Laboratory data

formula	volume of the unit cell (measured) [Å³]
Nd3Tl (Pm-3m, 4 atoms per cell, diffraction)	119.2
SrIn2S4 (Fddd, Z = 32, diffraction)	5747
CeAuSb2 (tetragonal, high-temperature parent phase, P4/nmm, Z = 2, 7 K, synchrotron powder XRD)	199.3
ThAl2 (AlB2 type, P6/mmm, 3 atoms per cell)	69.4
SrFeO3 (perovskite, Pm-3m, 5 atoms per cell, cubic or pseudocubic perovskite cell; oxygen content given as 3-x)	57.96
NiCr2O4 (spinel, Fd-3m, Z = 8, quenched from 1300 C)	577.6
SrC2S2N2 (C2/c, Z = 4, diffraction)	535.3
GeS (Pnma, 8 atoms per cell, diffraction)	163.9
Ca3Mn2O7 (Cmc21, Z = 4, 298 K, diffraction)	532.8
NiAs2 (Pbca, Z = 8, diffraction)	384.7
V7S8 (eliopoulosite, P3221, 45 atoms per cell, single crystal, natural, about 6% Ni, Fe, Co, Mo for V, single-crystal XRD)	674.3
PrCl3O12 (P63/m, 32 atoms per cell, diffraction)	441.5
WS2 (2H, P63/mmc, 6 atoms per cell)	105.4
HoPO4 (tetragonal, I41/amd, Z = 4)	285.4
TmN (NaCl type, Fm-3m, 8 atoms per cell)	110.7
Ba4Co(ReO6)2 (R-3m, hexagonal axes, Z = 3, 295 K, powder X-ray diffraction)	788.1
CoLi2N (C32 type (approximately), P6/mmm, Z = 1)	43.85
C (diamond, Fd-3m, 8 atoms per cell, 298 K)	45.12
Ba2CaFe2CuF14 (C2/c, 80 atoms per cell, diffraction)	1092
Sb (R-3m, hexagonal axes, 6 atoms per cell, 298 K)	181.2
Fe4As10PbO22 (P-1, Z = 2, diffraction)	1111
CsSbF6 (R-3, hexagonal axes, Z = 3, single crystal, single-crystal X-ray diffraction)	446.9
GaSb (diamond-like, F-43m, 8 atoms per cell)	226.5
Mn2TiO4 (β, cubic spinel, Fd-3m, 56 atoms per cell)	654
C8H7N5O2 (P-1, Z = 2, 173 K, diffraction)	457.3
ZrC (NaCl type, Fm-3m, Z = 4)	103.8
GaP (zincblende, F-43m, Z = 4, 300 K)	161.6
KFe2Se3 (Cmcm, Z = 4, powder)	608.2
NaPt2 (C15 Cu2Mg type, Fd-3m, Z = 8)	418.5
C3H6ON8 (P21/c, 72 atoms per cell, 116 K, diffraction)	692.6
GdPd2P2 (ThCr2Si2 type, I4/mmm, Z = 2, X-ray powder diffraction)	164.2
Tl2KMoF6 (cubic elpasolite, Fm-3m, Z = 4)	723.4